Simulation summary

DFT-r2SCAN run on F7FrHg3 (No. 12) finished: volume per atom = 17.0 A^3/atom
r2SCAN+rVV10 run on CuC4H4O4·H2O (No. 31) (remark: the magnetic order is undecided) finished: net magnetic moment μ = 0.06 Bohr magnetons per atom
rVV10 run on S4Se4TaW3 (No. 8), As-for-Se substitution (site 4 of 4), substituted fraction x = 1/8 finished: energy of substitution = 1.59 eV
r2SCAN+rVV10 run on Se2TlTm (No. 166) finished: mn* parallel to the (001) plane = 1.1 mₑ, electron effective mass along the c axis = 0.62 mₑ
DFT-r2SCAN run on BiLaPd2SbSc (No. 115) finished: net magnetic moment μ = 0.00 Bohr magnetons per atom
DFT-r2SCAN run on Zn0.75Ti0.25NiSb (No. 216), random mixed crystal finished: mean first-shell distance R for Ti–Ni pairs = 2.52 Å, mean first-shell distance R for Zn–Ni pairs = 2.56 Å
r2SCAN+rVV10 run on Bi4Hg3Sb2 (No. 2) (remark: metallic, and in good metals electrons carry most of the heat) finished: K/μ = 2.51, compressional wave velocity = 1.98 km s⁻¹, transverse acoustic velocity = 1.01 km s⁻¹, average sound velocity = 1.13 km s⁻¹, θD = 108 K, minimum lattice contribution to the thermal conductivity = 0.23 W m⁻¹ K⁻¹
r2SCAN+U run on Ba2Ce2O5 (No. 12) finished: formation enthalpy = -3.36 eV/atom
DFT-r2SCAN run on Ag2Ca2Ge2La (No. 166) finished: volume per atom = 24.4 A^3/atom
r2SCAN with HSE06 band edges run on Mo–diamond(110) interface (remark: this method failed its lab check) finished: n-type SBH = 4.27 eV, p-type SBH = 1.03 eV
DFT-HSE06 run on Cl8Fe2PdTl (No. 12) finished: calculated bandgap = 1.56 eV
DFT-r2SCAN run on PSc6Se5 (No. 12) finished: unscreened free-carrier plasma energy ħω_p = 2.67 eV, minimum unscreened plasma energy over polarizations = 2.12 eV, ħω of the lowest plasmon = 18.29 eV, Q_LSP (−ε′/ε″) at 633 nm = 0.43, total solar absorptance of an opaque surface = 52 %, daylight transmittance of a 10 nm film = 72 %
DFT-r2SCAN run on In3Mg5 (No. 69) finished: bulk modulus K = 46 GPa
DD-RSH-CAM run on Kr (No. 225) finished: calculated smallest valence-to-conduction band gap at the same k-point = 12.54 eV [measured: Kr (solid, Fm-3m): band gap = 11.61 eV]
DFT-r2SCAN run on CdHf (No. 129) finished: number of electrons outside the atoms per formula unit = 0.07
r2SCAN+D3(BJ)-ATM run on YZnRhGe2 (I-4m2), neutral Zn vacancy, 25-atom cell, from the pure elements finished: energy of formation = 0.59 eV
DFT-r2SCAN run on BS3Tl3 (No. 11) finished: volume per atom = 26.0 A^3/atom [measured: volume = 24.98 Å³/atom (diffraction)]
r2SCAN+U run on Ca3Ir2Mn2O12 (No. 1) finished: magnitude of the Mn spin magnetic moment with spin-orbit coupling = 2.92 μ_B, magnitude of the Ir spin magnetic moment with spin-orbit coupling = 0.76 μ_B, total spin moment (SOC included) = 2.40 μB per formula unit
isotropic Eliashberg theory in r2SCAN run on HoOsSc (No. 62) finished: superconducting critical temperature Tc (isotropic Migdal–Eliashberg, r2SCAN) = 0.0 K
DFT-r2SCAN run on Cr4N3Ta2Zn3 (No. 15) finished: Ta 5d contribution to N(EF) in states per eV per Ta atom = 0.40, Cr 3d contribution to N(EF) in states per eV per Cr atom = 0.77, Zn 3d contribution to N(EF) in states per eV per Zn atom = 0.012, N 2p contribution to N(EF) in states per eV per N atom = 0.062
DFT-PBEsol run on As2BrClPb4 (No. 10) finished: bulk modulus K = 43 GPa
an optimally tuned hybrid (PBE-based, with a spin-orbit correction) run on 2H-CuO2Sc finished: calculated band gap indirectness (E_dir − Eg) from the optimally tuned hybrid = 0.07 eV
DFT-r2SCAN run on NiSc2 (No. 227) finished: volume per atom = 18.3 A^3/atom
the RPA on the bulk modulus (on r2SCAN's orbitals) run on MoPt2Si3 (Pmc21) finished: RPA bulk modulus = 210 GPa